Task: estimate the MS-PBEl result for Ti<sub>3</sub>Pb (I4/mmm).
Answer: average DOS within approximately ±0.2 eV of the Fermi level 1.162 states/eV per atom and mean Fermi velocity ⟨v<sub>F</sub>⟩ 2.392 10⁵ m/s

Task: estimate the r2SCAN+rVV10 result for SrCaMgSbAs (Cmc21).
Answer: electron effective mass along a 0.15 mₑ, m<sub>e</sub>* along c 0.79 mₑ and electron effective mass m<sub>e</sub>* along the b direction 1.0 mₑ

Task: estimate the PET-MAD-S 1.6+D3(BJ) (machine-learned potential) result for Cs<sub>2</sub>SnBr<sub>4</sub>I<sub>2</sub> (I4/mmm) (with the lattice vectors of Cs<sub>2</sub>SnCl<sub>4</sub>I<sub>2</sub>).
Answer: single-crystal elastic constant C44 16.67 GPa, ν (Hill average) 0.350, isotropic aggregate V<sub>P</sub> 2.554 km s⁻¹, polycrystalline shear wave velocity 1.228 km s⁻¹ and θ<sub>D</sub> from elastic constants 125.8 K

Task: estimate the hybrid DFT (HSE06) result for Ba<sub>4</sub>CeRh<sub>3</sub>O<sub>12</sub> (C2/m).
Answer: calculated direct band gap 0.92 eV

Q: What does HSE06+D3 give for AsOF (Cc) (at 8 GPa)?
A: The calculated direct band gap is 5.349 eV.

Q: What does DFT (LDA) give for the (100) surface of ScHfTaO6 (P42nm) (7.2 Å film)?
A: The surface IP is 7.83 eV.

Q: What does r2SCAN+U+rVV10 give for RbWOBr<sub>4</sub> (C2/m)?
A: The area-normalized exfoliation energy is 13.6 meV/Å², the E<sub>exf</sub> is 59 meV per atom and the ionisation energy I of the free-standing layer is 7.08 eV.

Task: estimate the HSE06+D3 result for gallium(II) sulfide (GaS) (R-3m) (applied [11-20]–[0001] shear of +1.5%).
Answer: calculated band-gap energy 2.57 eV
In experiments on GaS (3-layer polytype, R-3m), the band gap is 2.55 eV (film, room-temperature photoluminescence).

Task: estimate the rMS-RPBEl result for Sr<sub>4</sub>Ti<sub>3</sub>O<sub>10</sub> (I4/mmm) (under 12 GPa).
Answer: calculated band-gap energy 2.27 eV
In experiments on Sr4Ti3O10 (I4/mmm), the band gap is 3.39 eV (film, 49.3 nm, in the basal plane, ellipsometry and reflectivity).

Q: What does r2SCAN+SOC give for LaScTe<sub>3</sub> (Pnma)?
A: The r2SCAN E<sub>g</sub> w/ SOC is 0.71 eV.

Task: estimate the DFT (r2SCAN) result for Ti3Mn2Fe (P4/mmm).
Answer: net spin moment 0.34 μ_B/atom

Q: What does DFT (r2SCAN) give for YbAu<sub>3</sub> (Pmmn)?
A: The crystallographic density D<sub>x</sub> is 16.2 g/cm^3.

Task: estimate the hybrid DFT (HSE06) result for ScH2Br (R-3m).
Answer: calculated direct band gap 1.10 eV and calculated band gap including spin-orbit coupling 0.88 eV

Task: estimate the DFT (r2SCAN) result for AcCuOTe (P4/nmm) (+1% biaxial strain in the (001) plane).
Answer: cell volume per atom 22.0 Å3/atom

Task: estimate the r2SCAN+rVV10 result for Sn<sub>2</sub>TeSe<sub>2</sub> (Immm).
Answer: real part ε<sub>1</sub> of the complex permittivity for 633 nm light 10 and imaginary part of the dielectric function at 633 nm 17

Q: What does r2SCAN+DMFT at 600 K with a fixed double counting, paramagnetic give for Ta<sub>2</sub>Cr<sub>2</sub>C<sub>3</sub> (C2/m)?
A: The gap in the paramagnetic DMFT spectral function is 0.0 eV, the m*/m<sub>band</sub> (DMFT) is 1.27, the DMFT electronic specific heat coefficient per formula unit is 10.2 mJ/(mol K²), the largest unscreened (instantaneous) local moment along one axis within DMFT is 1.93 μB and the largest dynamically screened local magnetic moment along a single axis in the paramagnetic phase (DMFT) is 0.29 μB.

Q: What does hybrid DFT (HSE06) give for TiZrSn<sub>2</sub>P<sub>2</sub> (P4mm)?
A: The calculated band-gap energy is 0.00 eV.

Q: What does r2SCAN shifted to the HSE06 gap give for SrGe<sub>7</sub>N<sub>10</sub> (Pc)?
A: The static refractive index n(0) is 2.07, the high-frequency dielectric constant is 4.27, the n(589 nm) is 2.12, the long-wavelength refractive-index anisotropy is 0.029, the refractive-index anisotropy at 589 nm is 0.032 and the constringence is 30.

Q: What does DFT-PBEsol give for Ta<sub>2</sub>Co<sub>12</sub>AlGa (I4/mmm)?
A: The net spin moment is 0.68 μ_B/atom.

Q: What does DFT (r2SCAN) give for Ho<sub>2</sub>Si<sub>4</sub>CN<sub>6</sub> (P2<sub>1</sub>/c)?
A: The mean net atomic charge of Ho from Bader analysis is 2.09 e, the mean net atomic charge of Si from Bader analysis is 3.11 e, the mean net atomic charge of C from Bader analysis is -2.95 e and the mean net atomic charge of N from Bader analysis is -2.28 e.

Q: What does DFT (r2SCAN) give for SrAuGe3 (I4mm)?
A: The Fermi-level density of states g(E<sub>F</sub>) in the presence of SOC is 0.25 per eV per atom.

Q: What does DFT (r2SCAN) give for CaB<sub>5</sub>O<sub>7</sub>F<sub>3</sub> (Cmc2<sub>1</sub>)?
A: The conduction-band density-of-states effective mass is 0.64 mₑ, the effective density of states in the conduction band at room temperature is 1.3e+19 cm⁻³, the energy separation between the two lowest conduction bands is 0.60 eV, the effective mass of a hole (m*<sub>h</sub>) is 3.5 mₑ, the valence band DOS mass is 4.1 mₑ and the valence-band effective DOS at room temperature is 2.1e+20 cm⁻³.

Task: estimate the DFT (r2SCAN) result for Mo<sub>2</sub>Rh<sub>3</sub> (I4/mmm).
Answer: average DOS within approximately ±0.2 eV of the Fermi level 1.097 states/eV per atom

Task: estimate the DD-r2SCANH with spin-orbit coupling result for AgGeSiP<sub>3</sub> (Cc).
Answer: calculated band-gap energy 0.43 eV